First-principles data

elemental silicon-III by r2SCAN -> permittivity at 633 nm (ε1) 25, permittivity at 633 nm (ε2) 4.3
Ag2InGaSe4 (space group I-4), 300 K by r2SCAN+rVV10 -> median free path (heat carriers) 4.0 nm, median speed (heat carriers) 1.3 km/s, median lifetime (heat carriers) 3.3 ps
Ti3Ir3Ge2Si (space group P-62m) by r2SCAN -> theoretical band gap with spin-orbit coupling 0.00 eV
LaIrPdSn2 (space group P4/nmm) by r2SCAN -> width of hyperbolic range 0.00 eV, mean interband ε2 from 800 to 2500 nm 37
Ca2Pt2ZnIn3 (space group Cm) by r2SCAN -> plasma frequency 4.59 eV, rms Fermi velocity 6.43 ×10⁵ m/s, resistivity times mean free path 15.9 ×10⁻¹⁶ Ω m², lowest plasma frequency 3.59 eV, highest plasma frequency 5.11 eV, resistivity times mean free path along best axis 13.4 ×10⁻¹⁶ Ω m²
Sn4OF6 (space group P212121) by r2SCAN -> elastic constant (C44) 7.3 GPa, elastic constant (C55) 16.9 GPa, elastic constant (C66) 10.7 GPa
V4MnNiIrSn (space group P4/nmm) by r2SCAN -> largest atomic moment 3.53 μB, magnetisation 0.15 T, size of the spin polarisation at Fermi level 40 %
ZnNi9O10 (space group P-1) by r2SCAN+U -> shear modulus 104 GPa, Young's modulus 267 GPa
MoW2Mn6Pt3 (space group C2/m) by SOGGA11 (remark: doubtful: it includes the strain energy of another functional's geometry) -> formation energy -0.16 eV/atom
Al3O4F (space group Cc), 300 K by r2SCAN -> median free path (heat carriers) 32 nm, median speed (heat carriers) 5.3 km/s, median lifetime (heat carriers) 5.3 ps
body-centered cubic elemental tantalum (311) surface, 3.5 Å slab by HSE12s -> theoretical band gap 0.00 eV; vs measured: bulk Ta (Im-3m): band gap 0 eV (a metal, no gap)
GaTiN (space group P4/mmm), non-spin-polarized by r2SCAN -> volume 13.2 Å³/atom
stibioclaudetite (SbAsO3) (space group P21/c), Ge on As's site, in the growth that favours it most by r2SCAN+rVV10 with HSE06 band edges (remark: further charges may be stable) -> formation energy with Fermi level at valence band top (charge +1) 0.15 eV, formation energy with Fermi level at valence band top (charge 0) 1.98 eV, formation energy with Fermi level at valence band top (charge -1) 3.76 eV
Ag2ZnSiSe2Te2 (space group C2) by PET-OMAD-S+D3(BJ) (machine-learned potential) -> volume 25.2 Å³/atom
MgGaAl2 (space group P4/mmm) by r2SCAN -> bulk modulus 68 GPa
RbSrBrCl2 (space group P4/mbm) by r2SCAN+rVV10 shifted to the HSE06 gap -> refractive index at 589 nm (across c) 1.64, refractive index at 589 nm (along c) 1.66
Ca2CuBe2P3 (space group P63/mmc) by r2SCAN -> states at the Fermi level per eV per atom of its element (Ca 3d) 0.089, states at the Fermi level per eV per atom of its element (Cu 3d) 0.016, states at the Fermi level per eV per atom of its element (P 3p) 0.018
Tl2AlF5 (space group Cmcm) by HSE06 -> electronic permittivity 2.55, refractive index 1.60, birefringence 0.080, reflectance below the gap 0.053, electronic polarisability 11.8 Å³ per formula unit
InSiSe3 (space group P-31m) by r2SCAN and r2SCAN+rVV10 -> highest polar longitudinal frequency 434 cm-1
scandium dioxide (space group C2/m) by r2SCAN -> nearest neighbours (O–O) 1.45 Å, nearest neighbours (Sc–O) 2.11 Å
VTaGe4 (space group C2/m), pressure: 20 GPa by PBEsol (remark: without LO-TO splitting) -> highest zone-center phonon frequency 306 cm-1
Bi6TiO8(PO4)2 (space group C2) by r2SCAN -> shear modulus 38.4 GPa, Young's modulus 95.1 GPa, Poisson ratio 0.24, density 7.79 g/cm³, hydrostatic bulk modulus 58.3 GPa, universal anisotropy index 0.54
MgPt3(SO4)6 (space group R3), 300 K by r2SCAN -> frequency below which heat is carried (50%) 36 cm-1
Ag2MgGeTe4 (space group I-42m) by r2SCAN+rVV10 -> theoretical band gap 0.35 eV
Ag2CuSiS2Se2 (space group C2) by PBEsol -> volume 21.0 Å³/atom
GeSiC2 (space group P-6m2), +1% uniaxial strain along [11-20], other dimensions held by rev-vdW-DF2 -> lowest optical phonon at the zone centre (negative if imaginary) 42.66 cm⁻¹
antiperovskite Ba3SnO (space group Pm-3m) by SevenNet-l3i5 (machine-learned potential) -> volume 33.7 Å³/atom; vs measured: volume 32.34 Å³/atom (diffraction)
amorphous Al62B20Si11Ca7 oxide by r2SCAN+rVV10 (remark: a learned potential made the glass; this method failed its lab check; its conductivities tend to be low) -> Allen-Feldman thermal conductivity (100 K) 0.482 W/(m K), Allen-Feldman thermal conductivity (150 K) 0.718 W/(m K), Allen-Feldman thermal conductivity (200 K) 0.892 W/(m K), Allen-Feldman thermal conductivity (250 K) 1.02 W/(m K), Allen-Feldman thermal conductivity (400 K) 1.23 W/(m K), Allen-Feldman thermal conductivity (500 K) 1.30 W/(m K)
Al6Ge5 (space group R-3c) by r2SCAN -> formation energy 0.05 eV/atom
LiSr3IrO6 (space group R-3c), substitutional Ba impurity at the Sr site, 1 out of 12 by PBEsol -> substitution energy 0.43 eV
plutonium(III) bromide (space group C2/m) by r2SCAN+rVV10 shifted to the HSE06 gap -> onset of direct absorption at 1 per μm 3.00 eV, theoretical onset above band gap 0.16 eV, onset of direct absorption at 10 per μm 4.76 eV, direct absorption at 589 nm 0.00 per μm, efficiency of an ideal solar cell 0.5 μm thick by direct absorption 4.8 %
V4NiGa (space group Cmmm) by r2SCAN -> reflectance (450 nm) 53 %, reflectance (550 nm) 52 %, reflectance (633 nm) 57 %, reflectance (650 nm) 58 %